Simulation summary

r2SCAN meta-GGA run on La3YN4 [I-43m] finished: ΔH_f = -1.60 eV/atom
r2SCAN+rVV10 run on KSbSe2 [P-1] finished: ΔH_f = -0.81 eV/atom
r2SCAN meta-GGA run on CuMgZnF6 [P42nm] finished: ΔH_f = -2.73 eV/atom
r2SCAN+rVV10 run on Bi6WO12 [R-3] finished: ΔH_f = -1.59 eV/atom
r2SCAN meta-GGA run on VNi3 [Pmmn] finished: ΔH_f = -0.22 eV/atom
r2SCAN+rVV10 run on Lu3AsSeS [Imm2] finished: ΔH_f = -1.92 eV/atom
r2SCAN+rVV10 run on vacancy-ordered double perovskite cesium titanium bromide finished: ΔH_f = -1.77 eV/atom; vs measured: formation enthalpy = -1553 kJ/mol
PET-OMat-S (machine-learned potential) run on IrPt2Sn [P4/mmm] finished: ΔH_f = -0.22 eV/atom
r2SCAN meta-GGA run on BaAu2Bi2 [P21/m] finished: ΔH_f = -0.57 eV/atom
r2SCAN meta-GGA run on BaSr4N2Te2 [C2/m] finished: ΔH_f = -1.21 eV/atom
HSE06 hybrid DFT run on PtCu3 [C2/m] finished: ΔH_f = -0.15 eV/atom; vs measured: PtCu3 (Pm-3m): formation enthalpy = -43.2 kJ/mol, or -0.112 eV per atom
r2SCAN meta-GGA run on FrHgF4 [C2/c] finished: ΔH_f = -1.91 eV/atom